Computed values

orthorhombic PbO by HSE06 hybrid DFT → calculated least direct gap 3.26 eV, calculated band gap with spin-orbit coupling 2.85 eV, calculated least direct gap with spin-orbit coupling 3.17 eV; vs lab value: band gap = 2.7 eV (at an unstated temperature); PbO (P4/nmm): smallest direct gap = 2.84 eV (300 K, optical absorption)
AuPtAsS2 (#36) by HSE06 hybrid DFT → calculated least direct gap 0.97 eV, calculated band gap with spin-orbit coupling 0.54 eV
CuCaP2O7 (#2) by r²SCAN+U → calculated least direct gap 2.45 eV
GeSi7As6 (#12) by r²SCAN0 → calculated least direct gap 2.09 eV, density 3.54 g/cm³, energy above competing phases 29 meV/atom
BAsSe4 (#82) by r²SCAN+rVV10 → calculated least direct gap 1.20 eV
Zn2Ge2AsP3 (#5) by HSE06 hybrid DFT → calculated least direct gap 1.94 eV, calculated band gap with spin-orbit coupling 1.80 eV, density 4.44 g/cm³, energy above competing phases 4 meV/atom
Na2TeO4 (Pbcn) by r2SCAN meta-GGA → calculated least direct gap 2.78 eV, calculated band gap with spin-orbit coupling 2.79 eV
ZnCaKF6 (#74) by HSE06 hybrid DFT → calculated least direct gap 2.03 eV
AuFr2Br7 (#139) by HSE06 hybrid DFT → calculated least direct gap 2.03 eV, calculated band gap with spin-orbit coupling 1.92 eV, calculated least direct gap with spin-orbit coupling 2.02 eV
C20H16O2 (#2) by HSE06 hybrid DFT → calculated least direct gap 2.93 eV, calculated band gap with spin-orbit coupling 2.93 eV
CoAlCr2N4 (R-3m) by HSE06 hybrid DFT → calculated least direct gap 2.29 eV
orthorhombic Sb2Se3 by HSE06 hybrid DFT → calculated least direct gap 0.89 eV, calculated band gap with spin-orbit coupling 0.82 eV, calculated least direct gap with spin-orbit coupling 0.82 eV; vs lab value: smallest direct gap = 1.17 eV (orthorhombic, 298 K), band gap = 1.2 eV (orthorhombic)
Na2Pb2C3O9 (#38) by HSE06 hybrid DFT → calculated least direct gap 5.38 eV, calculated band gap with spin-orbit coupling 4.46 eV, calculated least direct gap with spin-orbit coupling 4.71 eV
Sc3BO6 (#36) by HSE06 hybrid DFT → calculated least direct gap 5.63 eV
CdAlSbTe (R3m) by HSE06 hybrid DFT → calculated least direct gap 1.78 eV, calculated band gap with spin-orbit coupling 1.52 eV, calculated least direct gap with spin-orbit coupling 1.52 eV
WTiZnBa3O9 (#186) by HSE06 hybrid DFT → calculated least direct gap 4.41 eV, calculated band gap with spin-orbit coupling 4.35 eV, calculated least direct gap with spin-orbit coupling 4.35 eV